DFT results

DFT (PBE) run on Fe1 S1 Se1 [P2/m], superlattice with 1/1 periodicity finished: harmonic mean of the directional hole effective masses = 0.791 m_e
PET-OMAD-S (machine-learned potential) run on Hf1 Se1 Si1 [P4/nmm] finished: V/N = 17.6 Å3/atom; vs observed: volume = 18.27 Å³/atom (diffraction)
r2SCAN meta-GGA run on Ra3CoO4 [R-3c] finished: calculated minimum direct energy gap = 1.55 eV
DFT (PBEsol) run on Mo1 P3 Ta1 W1 [P3m1] finished: formation energy from the elements = -0.75 eV atom⁻¹